Simulation summary

| Crystal | Symmetry | System | Theory | Result | expt. |
|---|---|---|---|---|---|
| Ta<sub>3</sub>W<sub>3</sub>B<sub>4</sub> | No. 8 | chlorine substitutional on boron (site 1 of 3), substituted fraction x = 1/12 | vdW-DF3-opt2 | average DOS within approximately ±0.4 eV of the Fermi level 0.395 states/eV per atom | - |
| CaPd<sub>2</sub>GeSi | No. 129 | neutral antisite palladium on the calcium sublattice, 30 atoms per supercell | r²SCAN | average DOS within approximately ±0.4 eV of the Fermi level 0.423 states/eV per atom | - |
| Ru<sub>2</sub>In<sub>3</sub>Pb | No. 47 | - | HSE | average DOS within approximately ±0.4 eV of the Fermi level 0.429 states/eV per atom | - |
| eta-Mn3N2 | I4/mmm | spins alternating (110) planes | r²SCAN | average DOS within approximately ±0.4 eV of the Fermi level 0.415 states/eV per atom; largest on-site spin moment 3.601 μ_B; E − E<sub>FM</sub> (FM-initialized reference) -159.4 meV per Mn atom | Mn3N2 (I4/mmm): ordered moment 3.4 μB (for Mn, 11 K, neutron powder diffraction) |